AgMg (110)/Al-terminated LiAlO₂ (101) (γ-LiAlO2 type) interface by r²SCAN+rVV10 (remark: this method failed a lab check: a work of adhesion's change between two substrates) → work of separation 1.75 J m⁻², min(W_sep, 2γ_metal) 1.75 J m⁻², contact angle (CA) 53 deg
rhombohedral Bi2Te3 (space group R-3m) by r²SCAN+D4 → E_exf 15.59 meV/Å^2
LaPdAu4 (space group P-6m2) by r2SCAN → number of 5d electrons per gold atom in filled states 9.7, EF-referenced center of mass of the occupied Au 5d partial DOS -4.84 eV
YAlS₃ (space group Pnma), at 300 K by r2SCAN → lattice thermal conductivity κL in the a direction 2.5 W/m-K, phonon thermal conductivity along b 2.4 W/m-K, c-axis phonon thermal conductivity kph 2.2 W/m-K
ScCrS₃ (space group R3̄) by r2SCAN → rate of change of the band gap with pressure -12.4 meV/GPa, theoretical volumetric deformation potential of the energy gap 1.16 eV, theoretical change in the smallest direct energy gap per unit volumetric strain 0.39 eV, normalized volume derivative of the magnetic moment, (V/M)(dM/dV) 0.36, bulk modulus of elasticity 93.7 GPa
MnFe₂Ni (space group P4/mmm), +0.8% biaxial strain in the (001) plane by PBEsol (remark: doubtful) → magnetic moment per atom 0.73 μB/atom
BaTa₂O₆ (space group P3̄1m), vacant Ta site by r²SCAN with HSE06 band edges → charge-state transition level (5-/4-) referenced to the VBM 3.69 eV, charge-state transition level (5-/4-) under the CBM 2.24 eV
Al₄(P₂S₆)₃ (space group C2), H in an interstitial position by HSE06 → charge-state transition level (-/+) referenced to the VBM 1.89 eV, charge-state transition level (-/+) under the CBM 1.32 eV
alpha-Np by r2SCAN → theoretical Eg (with SOC) 0.00 eV; vs experiment: band gap = 0 eV (a metal, no gap)
FeB₂ (space group Pmmn) by PET-OMat-S (machine-learned potential) → V/N 7.6 Å³/atom; vs experiment: FeB2 (P6/mmm): volume = 8.12 Å³/atom (diffraction)
SrO₂ (space group Cmcm) by B3LYP → theoretical lowest direct bandgap 5.054 eV
Rb₃HSe₂O₈ (space group C2/c) by r2SCAN → 46 component of the elastic stiffness tensor in Voigt notation 4.7 GPa